DFT results

crystal & space group & system & observed & method & remark & result \\
\hline
Mg$_{4}$Ni$_{2}$PtO$_{8}$ & I4/mmm & - & - & r2SCAN+U & - & computed band gap 2.85 eV \\
Ni$_{6}$B$_{5}$ & C2 & - & - & DFT (r2SCAN) & - & cell volume per atom 8.3 Å^3/atom \\
rhombohedral Bi & R$\bar{3}$m & - & - & DFT-PBEsol & doubtful & DOS within ~0.4 eV of E$_{F}$ 0.194 states/eV per atom \\
Na2HgSiTe4 & I-42m & - & - & hybrid DFT (HSE06) & - & formation energy from the elements -0.49 eV per atom \\
Ba$_{2}$CuUO$_{6}$ & I4/m & - & - & r2SCAN+rVV10 & - & largest atomic magnetic moment 0.65 μ_B; μ_0M_s 0.00 T; energy advantage of parallel spin alignment over the best alternative arrangement -2 meV per magnetic atom \\
SrW$_{2}$P$_{2}$ & P$\bar{6}$m2 & - & - & DFT-PBE & - & magnetic moment per atom 0.00 μB/atom \\
Ca$_{2}$BrClF$_{2}$ & P4mm & - & - & hybrid DFT (HSE06) & - & computed smallest direct band-gap energy E$_{g}$,dir 6.76 eV \\
Ba2HgSn & Fm-3m & - & - & DFT-PBE & - & formation energy from the elements -0.66 eV per atom \\
MgO & Fm-3m & +1.5% shear strain between [001] and [110] & unstrained MgO (rock salt, Fm-3m): bulk modulus = 162.8 GPa (single crystal, 300 K, Brillouin light scattering with XRD) & DFT-PBEsol & - & incompressibility 157 GPa \\
CoFe$_{4}$Al$_{3}$O$_{12}$ & R3 & - & - & r2SCAN+U & - & largest atomic magnetic moment 3.93 μ_B; μ_0M_s 0.00 T; energy advantage of parallel spin alignment over the best alternative arrangement -133 meV per magnetic atom \\
NbBO$_{4}$ & I$\bar{4}$ & - & - & DFT (r2SCAN) & - & magnetic moment per atom 0.00 μB/atom \\
cuprite (Cu$_{2}$O) & - & - & electronic permittivity = 6.46, thermal conductivity = 5.58 W/(m K) (cuprite, 299 K), refractive index = 2.787 (at 589 nm) & DFT-PBEsol & doubtful & one-third of the trace of the high-frequency dielectric tensor 9.678; mean phonon thermal conductivity κ$_{ph}$ at a temperature of 300 K 2.655 W/(m·K); mean phonon thermal conductivity κ$_{ph}$ at 300 K, excluding phonon-isotope scattering 2.682 W/(m·K); orientationally averaged refractive index in the long-wavelength limit 3.111 \\
Zr3ScN4 & Pm-3m & - & - & DFT-PBEsol & - & incompressibility 258 GPa \\
Ti$_{2}$B$_{2}$C & R$\bar{3}$m & compare: mixture & - & DFT (LDA) & - & volume in the local-density approximation 8.79 Å^3/atom; LDA-calculated formation enthalpy ΔH$_{f}$ at 0 K -1.059 eV per atom \\
LuTaO$_{4}$ & Cmc2$_{1}$ & - & - & hybrid DFT (HSE06) & - & computed band gap 5.18 eV \\
CaNbF6 & Fm-3m & - & - & DFT (r2SCAN) & - & largest atomic magnetic moment 0.48 μ_B \\